DFT results

formula, symmetry, system, theory, remark, result, lab value
zincblende AlP, "F-43m, no. 216", [111] axis strained uniaxially by +1%, DFT-PBEsol, -, lowest optical-branch frequency at the BZ center (negative for an imaginary mode) 430.1 cm-1; orientation-averaged phonon thermal conductivity at 300 K 84.30 W m⁻¹ K⁻¹; lattice thermal conductivity κ⊥ (normal to c) at 300 K 85.49 W m⁻¹ K⁻¹; average κL at 300 K (isotopically pure) 84.30 W m⁻¹ K⁻¹, "unstrained AlP (F-43m): thermal conductivity 0.9 W/(cm K) (300 K); unstrained AlP (zincblende, F-43m): thermal conductivity 90 W/(m K) (298 K)"
LiHgP, F-43m, -, DFT (LDA), -, lowest optical-branch frequency at the BZ center (negative for an imaginary mode) 169.2 cm-1, -
rock-salt ScAs, Fm-3m, -1.2% biaxial strain in the (001) plane, DFT-r2SCAN, -, lowest optical-branch frequency at the BZ center (negative for an imaginary mode) 228.0 cm-1; phonon-induced electrical resistivity parallel to the basal plane at 300 K 15.39 μΩ cm; phonon-induced electrical resistivity in the c direction at 300 K 17.04 μΩ cm; total EPC strength λ 0.100; mean free path of electrons at 300 K 32.30 nm, "unstrained ScAs (Fm-3m): resistivity 219 μΩ cm (powder, 300 K, four-lead)"
antifluorite Rb2S, -, at a pressure of 6 GPa, DFT-PBEsol, -, lowest optical-branch frequency at the BZ center (negative for an imaginary mode) 110.2 cm-1; orientation-averaged phonon thermal conductivity at 300 K 3.717 W m⁻¹ K⁻¹; average κL at 300 K (isotopically pure) 3.747 W m⁻¹ K⁻¹, -
delta-WN, -, -, AM05, -, lowest optical-branch frequency at the BZ center (negative for an imaginary mode) 484.6 cm-1, -
cubic ReO3, Pm-3m, "-2.25% uniaxial strain along [110], other dimensions held", PET-OMAD-S (machine-learned potential), -, lowest optical-branch frequency at the BZ center (negative for an imaginary mode) 346.5 cm-1, -
HfMoN2, "P-6m2, no. 187", -, PET-OMAD-S (machine-learned potential), -, lowest optical-branch frequency at the BZ center (negative for an imaginary mode) 124.1 cm-1, -
quartz (SiO2), "P3121, no. 152", -, DFT-PBEsol, -, lowest optical-branch frequency at the BZ center (negative for an imaginary mode) 121.3 cm-1, -
alpha-Sn, Fd-3m, -0.5% biaxial strain in the (001) plane, PET-OMAD-S (machine-learned potential), -, lowest optical-branch frequency at the BZ center (negative for an imaginary mode) 183.3 cm-1, -
PbPtSeTe, R3m, -, DFT (LDA), -, lowest optical-branch frequency at the BZ center (negative for an imaginary mode) 33.38 cm-1, -
hcp Zr, -, -, EAM (force field), -, lowest optical-branch frequency at the BZ center (negative for an imaginary mode) 81.28 cm-1, -
Ca2N, "R-3m, no. 166", +0.75% equibiaxial strain in (0001), DFT-PBEsol, -, lowest optical-branch frequency at the BZ center (negative for an imaginary mode) 168.5 cm-1, -
Ta2CuAl, P4/mmm, -, PET-OMat-S (machine-learned potential), -, lowest optical-branch frequency at the BZ center (negative for an imaginary mode) 90.25 cm-1, -
K2HgO2, "I4/mmm, no. 139", -, DFT-PBEsol, -, lowest optical-branch frequency at the BZ center (negative for an imaginary mode) 80.74 cm-1; orientation-averaged phonon thermal conductivity at 300 K 2.791 W m⁻¹ K⁻¹; lattice thermal conductivity κ⊥ (normal to c) at 300 K 2.482 W m⁻¹ K⁻¹; κL along the c axis at 300 K 3.409 W m⁻¹ K⁻¹; average κL at 300 K (isotopically pure) 2.805 W m⁻¹ K⁻¹, -
PbBr2, Fm-3m, -, DFT-PBEsol, -, lowest optical-branch frequency at the BZ center (negative for an imaginary mode) 56.62 cm-1, -
CuAu-ordered InGaP2, P-4m2, -, DFT-PBEsol, -, lowest optical-branch frequency at the BZ center (negative for an imaginary mode) 78.35 cm-1; orientation-averaged phonon thermal conductivity at 300 K 53.45 W m⁻¹ K⁻¹; lattice thermal conductivity κ⊥ (normal to c) at 300 K 57.12 W m⁻¹ K⁻¹; κL along the c axis at 300 K 46.12 W m⁻¹ K⁻¹; average κL at 300 K (isotopically pure) 55.36 W m⁻¹ K⁻¹, -
ScInAlN3, "P3m1, no. 156", -, DFT-PBEsol, -, lowest optical-branch frequency at the BZ center (negative for an imaginary mode) 132.0 cm-1; ε∞ (isotropic average) 8.212; direction-averaged CLTE at 300 K 8.996 ppm/K; linear thermal expansivity normal to the c-axis at 300 K 8.955 ppm/K; linear expansion coefficient α∥c at 300 K 9.077 ppm/K; mean Gruneisen parameter ⟨γ⟩ (300 K) 1.925, -
half-Heusler LiZnP, -, [111] axis strained uniaxially by -2.25%, DFT-PBEsol, -, lowest optical-branch frequency at the BZ center (negative for an imaginary mode) 236.3 cm-1; orientation-averaged phonon thermal conductivity at 300 K 10.29 W m⁻¹ K⁻¹; lattice thermal conductivity κ⊥ (normal to c) at 300 K 9.904 W m⁻¹ K⁻¹; κL along the c axis at 300 K 11.05 W m⁻¹ K⁻¹; average κL at 300 K (isotopically pure) 10.52 W m⁻¹ K⁻¹, -
hcp Mg, -, +1.5% equibiaxial strain in (10-10), PET-OMAD-S (machine-learned potential), -, lowest optical-branch frequency at the BZ center (negative for an imaginary mode) 118.5 cm-1, -
In2AlP2As, I-4m2, -, DFT-PBEsol, -, lowest optical-branch frequency at the BZ center (negative for an imaginary mode) 55.35 cm-1; orientation-averaged phonon thermal conductivity at 300 K 18.12 W m⁻¹ K⁻¹; lattice thermal conductivity κ⊥ (normal to c) at 300 K 21.53 W m⁻¹ K⁻¹; average κL at 300 K (isotopically pure) 18.14 W m⁻¹ K⁻¹, -
rock-salt ScSb, Fm-3m, +1% biaxial strain in the (110) plane, DFT-PBE, -, lowest optical-branch frequency at the BZ center (negative for an imaginary mode) 191.4 cm-1, -
NbWAlC, "P63mc, no. 186", -, MACE-MPA-0 (machine-learned potential), -, lowest optical-branch frequency at the BZ center (negative for an imaginary mode) 62.65 cm-1, -
HfTiNbN3, "I4mm, no. 107", -, MACE-MPA-0 (machine-learned potential), -, lowest optical-branch frequency at the BZ center (negative for an imaginary mode) 92.50 cm-1, -
PtAlCu2, "I-4m2, no. 119", -, DFT-PBEsol, -, lowest optical-branch frequency at the BZ center (negative for an imaginary mode) 111.7 cm-1; phonon-induced electrical resistivity parallel to the basal plane at 300 K 8.294 μΩ cm; phonon-induced electrical resistivity in the c direction at 300 K 4.808 μΩ cm; total EPC strength λ 0.270; mean free path of electrons at 300 K 15.42 nm, -
ThZn2, P6/mmm, -, DFT-PBEsol, -, lowest optical-branch frequency at the BZ center (negative for an imaginary mode) 111.1 cm-1, -
SrCdGe, P-6m2, -, DFT-PBE, -, lowest optical-branch frequency at the BZ center (negative for an imaginary mode) 40.52 cm-1, -
LiLuO2, I41/amd, -, PET-OMAD-S (machine-learned potential), doubtful: it relaxed to a cell whose proportions differ from the given one's by over 8%, lowest optical-branch frequency at the BZ center (negative for an imaginary mode) -58.95 cm-1, -
ZrSiC2, "P3m1, no. 156", -, PET-OMat-S (machine-learned potential), -, lowest optical-branch frequency at the BZ center (negative for an imaginary mode) 163.9 cm-1, -
AgSn3, "P-3m1, no. 164", -, DFT-r2SCAN, -, lowest optical-branch frequency at the BZ center (negative for an imaginary mode) -31.22 cm-1, -
rocksalt CsF, -, -1% equibiaxial strain in (001), DFT-PBEsol, -, lowest optical-branch frequency at the BZ center (negative for an imaginary mode) 110.5 cm-1, -
TiTaCu2, "P-6m2, no. 187", -, SevenNet-0 (machine-learned potential), -, lowest optical-branch frequency at the BZ center (negative for an imaginary mode) 65.49 cm-1, -
nickeline (NiAs), -, [0001] axis strained uniaxially by +0.75%, DFT-PBEsol, -, lowest optical-branch frequency at the BZ center (negative for an imaginary mode) 117.9 cm-1, -